Within r2SCAN, Sc₈NiAu₂ in C2/m, no. 12 is found to have an average QTAIM charge of Sc of 1.26 e, an average QTAIM charge of Ni of -3.47 e and an average QTAIM charge of Au of -3.32 e.
Within r2SCAN, MoPt₂Au in P4/mmm, no. 123 is found to have an electric field gradient asymmetry η at the molybdenum nucleus of 0.00.
Within r2SCAN, AlBN₂ in R3̄m, no. 166 is found to have a mean atomic volume of 9.3 Å³/atom.
C14H9NOS in P21 was studied in r²SCAN+rVV10 shifted to the HSE06 gap, where its threshold energy for direct absorption of 1 per micrometer equals 3.49 eV, its calculated absorption edge offset above E_g equals 0.05 eV, its threshold energy for direct absorption of 10 per micrometer equals 3.55 eV, its absorption coefficient at 589 nm from direct transitions equals 0.00 per μm and its ideal solar cell efficiency for a 0.5 μm thick absorber with direct absorption only equals 1.1 %.
D019 WCo₃ (under biaxial strain of -1% in the (0001) plane) was studied in HSE06 (remark: doubtful), where its mean atomic volume equals 11.4 Å³/atom. In the lab, unstrained WCo3 (P63/mmc) shows a volume of 11.69 Å³/atom (diffraction).
Co₇(TeO₃)₄Br₆ in C2/c, no. 15 was studied in r²SCAN+U, where its K/μ equals 2.00, its longitudinal wave speed c_L equals 3.38 km/s, its shear sound velocity equals 1.85 km/s, its v_m equals 2.06 km/s, its θ_Debye equals 231 K and its glass limit of κ_lat equals 0.56 W/(m·K).
HgCdS2 in Cm was studied in PBEsol, where its mean atomic volume equals 25.0 Å³/atom.
A neutral C interstitial in TiFe3Al2 in P4/mmm (24-atom cell, from the pure elements) was studied in PBEsol, where its formation energy equals 1.34 eV.